DFT-HSE06 run on CaAuSb (F4̄3m, #216) finished: mass density = 7.67 g/cm^3
Vashishta (force field) run on α-quartz SiO₂ (P3₁21, #152), under 8 GPa pressure finished: volume per atom = 11 Å3/atom; vs lab value: SiO2 (P3221) at ambient pressure: volume 12.56 Å³/atom (diffraction)